With r2SCAN meta-GGA, we obtain for rutile SnO2 (P42/mnm) (-2.4% biaxial strain in the (001) plane) a volume of 12 Å³/atom. Experimentally, unstrained SnO2 (P42/mnm) has a volume of 11.91 Å³/atom (diffraction).

Calculations on cubic Au₂S (digold sulfide) (Pn3̄m) (+1% biaxial strain parallel to (001)) with DFT (PBEsol) yield a volume of 24 Å³/atom. In the lab, unstrained Au2S (Pn-3m) shows a volume of 21.09 Å³/atom (diffraction).

Calculations on tetragonal ZrS₂ (zirconium disulphide) (P4₂/nmc) with MACE-MPA-0 (machine-learned potential) yield a volume of 21 Å³/atom.

Calculations on tetragonal sodium europium titanium oxide Na₂Eu₂Ti₃O₁₀ (I4/mmm) with r2SCAN meta-GGA yield a volume of 12 Å³/atom.

With PET-OMAD-S (machine-learned potential), we obtain for full-Heusler LuPd₂Sn a volume of 18 Å³/atom. As measured, LuPd2Sn (Fm-3m) has a volume of 18.34 Å³/atom (diffraction).

Calculations on rhombohedral Ca₃SbN (R3̄m) with r2SCAN meta-GGA yield a volume of 24 Å³/atom. Experiment gives Ca3SbN (Pm-3m) a volume of 22.87 Å³/atom (diffraction).

With DFT (PBEsol), we obtain for tetragonal Dy₂Rh₂CdBi₂ intermetallic (P4̄m2) a volume of 22 Å³/atom.

With SCAN, we obtain for AlB2-type hafnium diboride (P6/mmm) a volume of 10 Å³/atom. As measured, HfB2 (P6/mmm) has a volume of 9.90 Å³/atom (diffraction).

Calculations on KLiTe (P4/nmm) with WC yield a volume of 29 Å³/atom. Experiment gives it a volume of 30.12 Å³/atom (diffraction).

With CHGNet 0.3.0 (machine-learned potential), we obtain for tetragonal BaCaOSe (P4/mmm) (under 4.5 GPa pressure) a volume of 24 Å³/atom.

With DFT (PBE), we obtain for cubic LiPd₂Sn intermetallic (Fm3̄m) a volume of 16 Å³/atom. As measured, it has a volume of 15.36 Å³/atom (diffraction).

Calculations on cubic perovskite potassium magnesium hydride with rev-vdW-DF2 yield a volume of 13 Å³/atom. As measured, it has a volume of 13.04 Å³/atom (diffraction).

With revPBE, we obtain for hexagonal LaPt₅ intermetallic (P6/mmm) a volume of 19 Å³/atom. Experiment gives it a volume of 18.42 Å³/atom (diffraction).

Calculations on bcc elemental rubidium (+0.8% biaxial strain parallel to (111)) with MACE-MPA-0 (machine-learned potential) yield a volume of 89 Å³/atom. Measurements on unstrained Rb (Im-3m) find a volume of 88.37 Å³/atom (77 K, diffraction).

Calculations on hexagonal LiRh intermetallic (P6̄m2) with DFT (PBE) yield a volume of 13 Å³/atom.

With DFT (PBE), we obtain for tetragonal hafnium tantalum niobium nitride HfTaNb₂N₄ (P4mm) a volume of 11 Å³/atom.

With r2SCAN+rVV10, we obtain for rhombohedral B₂SeS (R3m) a volume of 15 Å³/atom.

With r2SCAN meta-GGA, we obtain for monoclinic Li₂Si₂O₅ (LS2) (P2/c) a volume of 12 Å³/atom. In experiments on Li2Si2O5 (Ccc2), the volume is 11.23 Å³/atom (293 K, diffraction).

Calculations on tetragonal Ge₃C (P4̄m2) with AM05 yield a volume of 17 Å³/atom.

With DFT (PBEsol), we obtain for rhombohedral sodium magnesium cadmium phosphide NaMg₂Cd₂P₃ (R3̄m) a volume of 22 Å³/atom.

With HSE06 hybrid DFT, we obtain for Cu2GeSe3 (Cc) a volume of 22 Å³/atom. In the lab, it shows a volume of 21.48 Å³/atom (293 K, diffraction).

Calculations on cubic rubidium hafnium iridium oxide Rb₂HfIrO₆ (Fm3̄m) with r2SCAN meta-GGA yield a volume of 13 Å³/atom.

With r2SCAN+rVV10, we obtain for orthorhombic Mo₃Se₂S₄ (Cmcm) a volume of 19 Å³/atom.

With non-SCC DFTB (tight binding), we obtain for α-quartz silicon(IV) oxide (uniaxial [11̄00] strain of +2%) a volume of 12 Å³/atom. Measurements on unstrained SiO2 (P3221) find a volume of 12.56 Å³/atom (diffraction).